Calculated properties

With r²SCAN, we obtain for NaSc2S3 in P-3m1 a net spin moment of 0.00 μ_B/atom.
With HSE06, we obtain for MgAu2CoC in P4/mmm (on the lattice of MgRh2CoC) a net spin moment of 0.35 μ_B/atom.
Calculations on Sc2CBi in P63/mmc with PBEsol yield a net spin moment of 0.00 μ_B/atom.
With r²SCAN, we obtain for Ca4Ir3O10 in P21/c (remark: the magnetic order is undecided) a net spin moment of 0.06 μ_B/atom.
With r²SCAN+rVV10, we obtain for CsCuIrBr6 in C2 a net spin moment of 0.11 μ_B/atom.
With r²SCAN+rVV10, we obtain for Cs2UO2(NO3)4 in P21/c a net spin moment of 0.00 μ_B/atom.
Calculations on Na3Li3Zn2NiO6 in P31m with PBEsol yield a net spin moment of 0.13 μ_B/atom.
With r²SCAN, we obtain for GdFePd6 in Fm-3m a net spin moment of 0.36 μ_B/atom.
Calculations on Sr2La3CoFe4O15 in R3m with r²SCAN+U yield a net spin moment of 0.00 μ_B/atom.
Calculations on ordered V7W0.5Mo0.5 in Cmmm with r²SCAN yield a net spin moment of 0.00 μ_B/atom.
With r²SCAN, we obtain for Pt2RhGe in I4/mcm a net spin moment of 0.00 μ_B/atom.
Calculations on BaSrB12O8N8 in C2 with HSE06 yield a net spin moment of 0.00 μ_B/atom.
Calculations on LaSc4O6 in Cmcm with r²SCAN yield a net spin moment of 0.00 μ_B/atom.
With r²SCAN, we obtain for Cu3NbO4 in C2/c a net spin moment of 0.00 μ_B/atom.
With vdW-DF2, we obtain for TlCdCrF6 in P312 a net spin moment of 0.33 μ_B/atom.
Calculations on CaOsO4 in Cmcm with r²SCAN yield a net spin moment of 0.00 μ_B/atom.
With HSE12, we obtain for Li5MnPt6 in Immm (remark: not the ground state) a net spin moment of 0.40 μ_B/atom.
With r²SCAN, we obtain for Sr2MnTaO6 in Fm-3m a net spin moment of 0.40 μ_B/atom.
Calculations on Ni2RuRh3 in Fddd with r²SCAN yield a net spin moment of 0.41 μ_B/atom.
With r²SCAN, we obtain for MoNi4Cu2 in Cmmm a net spin moment of 0.04 μ_B/atom.
With PBE+U, we obtain for shandite Co3Sn2S2 a net spin moment of 0.44 μ_B/atom. When it is measured, the saturation moment per atom is 0.1412 μB (single crystal, 50 K, saturation magnetisation from M-H loop).
Calculations on Sr2TeF2 in I4/mmm with HSE06 yield a net spin moment of 0.00 μ_B/atom.
With r²SCAN+U, we obtain for PbGaPuO5 in C2/c a net spin moment of 0.38 μ_B/atom.
Calculations on CsFeInF6 in C2 with r²SCAN+U yield a net spin moment of 0.44 μ_B/atom.